The first ionisation energy of Fr is 393 kJ/mol. The first ionisation energy of U is 598 kJ/mol. The measured first ionisation energy of Al is 578 kJ/mol. In the gas phase, Tc has a first ionisation energy of 687 kJ/mol as a free atom.